Task: estimate the PBEsol+U+V result for rutile FeF₂ (space group P4₂/mnm, No. 136).
Answer: d share of the valence-band top by PBEsol+U+V 89 %, mean U by linear response 6.66 eV and mean V to the ligands by linear response 1.05 eV

Task: estimate the PBE result for Ti₄SiC₃ (space group P6₃/mmc, No. 194).
Answer: density 4.57 g/cm³, energy above competing phases -1 meV/atom, cohesive energy 7.00 eV/atom and states at Fermi level 0.35 per eV per atom
In the lab, it shows a density of 4.59 g/cm³ (theoretical density from lattice parameters).

Q: What does LAK give for InAlN₂ (space group Pmn2₁, No. 31)?
A: The calculated widest gap near the Fermi level is 1.816 eV and the calculated gap between filled and empty levels is 1.816 eV.
In the lab, Al0.5In0.5N (alloy, wurtzite, P63mc) shows an optical gap of 2.56 eV (film, sputtered on sapphire, degenerate n-type 10^20-10^21 cm-3, Burstein-Moss shifted).

Q: What does HSE06 give for In₂GeP₂ (space group R3m, No. 160)?
A: The calculated band gap is 0.72 eV.

Task: estimate the revTPSS result for 3C-SiC (space group F4̄3m, No. 216).
Answer: volume 10.3 Å³ per atom
As measured, it has a volume of 10.35 Å³/atom (diffraction).

Q: What does LDA give for CuTaS₃ (space group Amm2, No. 38) (in the NaTaS₃ lattice)?
A: The calculated band gap is 0.00 eV.
When unstrained CuTaS3 (Pnma) is measured, the band gap is 1.24 eV (photoluminescence).

Q: What does r2SCAN+rVV10 give for monoclinic CrS?
A: The formation energy is -0.89 eV per atom.
In experiments on it, the formation enthalpy is -155.6 kJ/mol (monoclinic, 298 K).

Q: What does PBEsol give for BeSO₄ (space group I4̄, No. 82) ((001)-plane biaxial strain: +2.4%)?
A: The lattice constant a is 4.636 Å, the lattice constant c is 6.840 Å, the density is 2.373 g/cm³, the mean distance to the nearest neighbour is 1.506 Å, the shortest distance from O to its first shell of neighbours is 1.482 Å and the longest distance from O to its first shell of neighbours is 1.626 Å.
Measurements on unstrained BeSO4 (I-4) find a density of 2.44 g/cm³ (298 K). Measurements on unstrained BeSO4 (tetragonal, I-4) find a = 4.493, c = 6.894 Å.